Calculated properties

| crystal | space group | system | functional | remark | result | lab value |
|---|---|---|---|---|---|---|
| 4H-silicon carbide | - | defect pair of a silicon-on-carbon antisite and a substitutional titanium impurity at the silicon site (Si_C–Ti_Si) | HSE06 | - | spin magnetic moment in the +1 charge state 1 μ_B; spin magnetic moment in the 0 charge state 0 μ_B; spin magnetic moment in the -1 charge state 1 μ_B | - |
| Ca₃Cs₂Cl₈ | C2/m | - | r2SCAN+rVV10 | - | electron mass parallel to the b-axis 0.47 mₑ; conduction-band effective mass at 4° from [101̄] 0.56 mₑ; electron effective mass at 23° from c* 0.58 mₑ | - |
| tricalcium phosphate | R3̄m | substitutional magnesium impurity at the calcium site (Mg_Ca), 3a position with (x, y, z) = (0, 0, 0) | r2SCAN with HSE06 band edges | - | (0/-4) defect level above the top of the valence band 6.59 eV; (0/-4) defect level below the bottom of the conduction band 0.90 eV | - |
| Zn₂Au₅Pd | Pbam | - | r2SCAN | - | electric field gradient V_zz at Pd -4.28 ×10²¹ V/m²; EFG asymmetry (Pd) 0.01; Pd quadrupolar coupling constant C_Q (absolute value) 68.4 MHz; maximum palladium nuclear quadrupole resonance (NQR) frequency 20.5 MHz; electric field gradient V_zz at Zn -0.33 ×10²¹ V/m²; EFG asymmetry (Zn) 0.40 | - |
| GaPd₂Sr | R3̄m | - | r2SCAN | - | in-plane ρλ product 8.999 10⁻¹⁶ Ω m²; ρλ product along [001] 38.00 10⁻¹⁶ Ω m² | - |
| SnHgSrBa | F4̄3m | - | sX-LDA | - | calculated minimum direct band gap 0.569 eV | - |
| LiB6C | Amm2 | - | r2SCAN | - | average vibrational frequency of the lithium atoms 391 cm^-1; average vibrational frequency of the boron atoms 730 cm^-1; average vibrational frequency of the carbon atoms 841 cm^-1 | - |
| Ni₄CaB₄ | P4₂/n | - | r2SCAN | - | interband imaginary permittivity ε″ at 0.5 eV 65; interband imaginary permittivity ε″ at 0.75 eV 43; interband imaginary permittivity ε″ at 1 eV 31; interband imaginary permittivity ε″ at 1.25 eV 21; interband imaginary permittivity ε″ at 1.5 eV 14; interband imaginary permittivity ε″ at 2 eV 14 | - |
| In₃Au₃Ba | Pmmn | - | r2SCAN | - | interband imaginary permittivity ε″ at 3 eV 11; interband imaginary permittivity ε″ at 5 eV 4.5 | - |
| BaPdAuSn2 | P4/nmm | - | r2SCAN | - | total DOS at the Fermi energy calculated with SOC 0.48 per eV per atom | - |
| Ta₂Hf₂Y₃LaN₁₀ | Pm | - | r2SCAN | - | density 8.81 g/cm^3; energy relative to competing phases 38 meV/atom; cohesive energy (E_coh) 6.86 eV/atom | - |
| BaSn(BO3)2 | R-3 | - | r2SCAN | - | DOS effective mass m_d* of the conduction band 0.72 mₑ; CB effective density of states at 300 K 1.5e+19 cm⁻³; E_CB2 − E_CB1 2.16 eV; effective hole mass 5.5 mₑ; hole density-of-states effective mass 13 mₑ; VB effective density of states at 300 K 1.2e+21 cm⁻³ | - |
| PtAgKF₆ | P312 | -1% (0001) biaxial strain | PBEsol | - | median photon energy of the optical transitions 6.970 eV; E_strain 0.706 meV/atom; avg. in-plane stress (+ = tension) -0.580 GPa | - |
| Pd₆TiCa | P4/mmm | - | r2SCAN | - | elastic shear modulus 51 GPa; tensile modulus 135 GPa | - |
| vanadium dioxyfluoride | P1 | - | r2SCAN | - | V 3d PDOS per atom integrated over occupied states 2.8; V 3d-band center vs. VBM (occupied states) -3.57 eV; O 2p PDOS per atom integrated over occupied states 4.6; O 2p-band center vs. VBM (occupied states) -2.42 eV; F 2p PDOS per atom integrated over occupied states 5.6; F 2p-band center vs. VBM (occupied states) -3.91 eV | - |
| In₂Ag₂SiSe₆ | Cc | - | r2SCAN with spin–orbit coupling | The undoped crystal's own electrons and holes change the coefficient by 10 μV/K or more up to 10¹⁸ per cm³ at 900 K, and the second set's often at heavier doping and lower temperature too. Those values hang on the gap, and on giving electrons and holes the same relaxation time. r2SCAN usually makes a gap too narrow. HSE06 gives these bands a gap of 1.41 eV | thermoelectric power of the undoped crystal along its lowest-resistivity direction at 600 K -618 μV K⁻¹; thermoelectric power of the undoped crystal along its lowest-resistivity direction at 900 K -459 μV K⁻¹; intrinsic thermopower along the second most conductive direction at 600 K -520 μV K⁻¹; intrinsic thermopower along the second most conductive direction at 900 K -446 μV K⁻¹; Seebeck coeff. (intrinsic, 3rd most conductive direction, 600 K) -670 μV K⁻¹; Seebeck coeff. (intrinsic, 3rd most conductive direction, 900 K) -376 μV K⁻¹ | - |
| C₁₂H₁₄N₆O | Cc | - | r2SCAN+rVV10 | - | electron band mass 8.20 mₑ | - |
| LiMn3(HSeO3)6(SeO3)2 | R-3 | - | r2SCAN+U | - | volume 12.8 Å³ per atom | volume = 12.62 Å³/atom (293 K, diffraction) |
| C₇H₉AuN₄S₂ | P1̄ | - | r2SCAN+rVV10 | - | ΔH_f 0.01 eV/atom | - |
| C₁₅H₁₀F₃N₅O₂ | P1̄ | - | r2SCAN+rVV10 shifted to the HSE06 gap | - | calculated absorption onset relative to the band gap 0.00 eV; direct absorption edge (α = 10 μm⁻¹) 2.79 eV; coefficient of direct absorption for 589 nm light 0.00 per μm; ideal solar conversion efficiency of a 0.5 micron thick PV cell without phonon-assisted absorption 12.3 % | - |
| HfCr₃Cu₂S₈ | Pmna | - | r2SCAN | - | one-dimensional rms displacement of Cu atoms at 298 K 0.094 Å; one-dimensional rms displacement of Cr atoms at 298 K 0.078 Å; one-dimensional rms displacement of Hf atoms at 298 K 0.090 Å; one-dimensional rms displacement of S atoms at 298 K 0.081 Å | - |
| full-Heusler Co₂MnSn(111) on top of hexagonal GaS(0001) | - | - | r2SCAN+rVV10 with HSE06 band edges | this method failed a lab check: a barrier's change between two metals on one substrate | n-type Schottky barrier 0.451 eV; p-type Schottky barrier 1.83 eV | - |
| Hf2MnFe | P4/mmm | - | r2SCAN | - | interband imaginary permittivity ε″ at 0.5 eV 39; interband imaginary permittivity ε″ at 0.75 eV 31; interband imaginary permittivity ε″ at 1 eV 17; interband imaginary permittivity ε″ at 1.25 eV 14; interband imaginary permittivity ε″ at 1.5 eV 12; interband imaginary permittivity ε″ at 2 eV 8.8 | - |
| In₅CoPr | P4/mmm | - | r2SCAN | - | elastic shear modulus 40.8 GPa; tensile modulus 102 GPa; Poisson ratio (ν) 0.25; density 8.01 g/cm^3; bulk modulus 68.0 GPa; universal anisotropy factor A_U 0.09 | - |